cubic Sc₃Co₂Al (Fd3̄m, No. 227) / r2SCAN / cell volume per atom: 16.9 Å³ per atom
triclinic In₂GaCl₃ (P1̄, No. 2) / r2SCAN+rVV10 / hull distance: 76 meV atom⁻¹ / crystal binding energy relative to isolated atoms: 2.97 eV per atom / D_calc: 4.18 g/cm3
hexagonal CmHTe (P6̄m2, No. 187) / r2SCAN / cell volume per atom: 20.7 Å³ per atom
orthorhombic Sc₂Ni₂Ge (Immm, No. 71), biaxially strained by +1% in the (010) plane / LDA / cell volume per atom: 14.9 Å³ per atom
Ba2TaO3N (Immm) / r2SCAN shifted to the HSE06 gap / long-wavelength index of refraction: 2.29 / optical dielectric constant: 5.25 / refractive index n (λ = 589 nm): 2.42 / birefringence Δn at long wavelengths: 0.295 / birefringence value (Δn) at λ = 589 nm: 0.533 / direct-transition absorption onset at α = 1 × 10⁴ cm⁻¹: 1.91 eV
Sb (Im-3m), at 4 GPa / LDA (VWN) / mean density of states in a window of roughly ±0.2 eV centred on EF: 0.599 states/eV per atom / average Fermi velocity: 14.58 10⁵ m/s
orthorhombic PbSe₃ (Pnma, No. 62) / r2SCAN+rVV10 / absorptance averaged over the solar spectrum in the opaque limit: 63 % / light transmittance τv of a 10 nm layer: 35 % / spectral extent of optical hyperbolicity: 0.00 eV / average interband ε₂ between 800 and 2500 nm: 5.8
B2 KCl (Pm-3m) / r2SCAN+rVV10 / B/G ratio: 1.72 / longitudinal elastic wave velocity (vl): 4.34 km/s / transverse sound velocity: 2.48 km/s / average sound velocity: 2.76 km/s / TD: 277 K / minimum lattice thermal conductivity: 0.59 W/m·K [measured: KCl (Fm-3m): longitudinal speed of sound = 3.926 km/s (295 K, Voigt-Reuss-Hill average of measured elastic constants), Debye temperature = 230 K (low-temperature value); KCl (sylvite, Fm-3m): transverse speed of sound = 2.18 km/s (isotropic polycrystalline average)]